Calculations on C₁₄H₁₈BrF₂NO₃ (#4) with r2SCAN+rVV10 yield a volume per atom of 9.7 Å3/atom. With r2SCAN, we obtain for Cu₂Al₂Te₃Se (#5) a volume per atom of 25.8 Å3/atom. Calculations on Y₂Sc₂AlN₅ (#160) with CAM-B3LYP+SOC yield a volume per atom of 12.0 Å3/atom. Calculations on Ca₂TaMoO₆ (#14) with r2SCAN+U yield a volume per atom of 12.3 Å3/atom. Calculations on Y₂ZnIn₃ (#25) with r2SCAN yield a volume per atom of 23.9 Å3/atom. With HSE06, we obtain for MgMnW₂O₈ (#3) (superlattice with a 1 + 1 repeat) (remark: not the ground state) a volume per atom of 11.3 Å3/atom. Calculations on Th₅SnO₁₂ (#29) with HSE06 yield a volume per atom of 14.1 Å3/atom. With PBEsol, we obtain for CaYPd4Ga2 (P-6m2) a volume per atom of 18.5 Å3/atom. With r2SCAN+rVV10, we obtain for CsGaSnS₄ (#13) a volume per atom of 30.1 Å3/atom. With r2SCAN, we obtain for CaPt₃P (#129) a volume per atom of 17.6 Å3/atom. Calculations on PdRhIn2 (Fm-3m) with PET-OMat-S (machine-learned potential) yield a volume per atom of 17.5 Å3/atom. With r2SCAN, we obtain for 12R-Cs₂NaAlF₆ a volume per atom of 16.3 Å3/atom. When Cs2NaAlF6 (R-3m) is measured, the volume is 16.42 Å³/atom (diffraction). Calculations on Ba₂Mg₂CuP₃ (#194) with r2SCAN yield a volume per atom of 24.4 Å3/atom. Calculations on AuGaS2 (I-42d) with r2SCAN yield a volume per atom of 21.1 Å3/atom. Calculations on SnSiO₄ (#65) with r2SCAN yield a volume per atom of 9.9 Å3/atom. With r2SCAN, we obtain for Y6Al2N (Fm-3m) a volume per atom of 24.6 Å3/atom.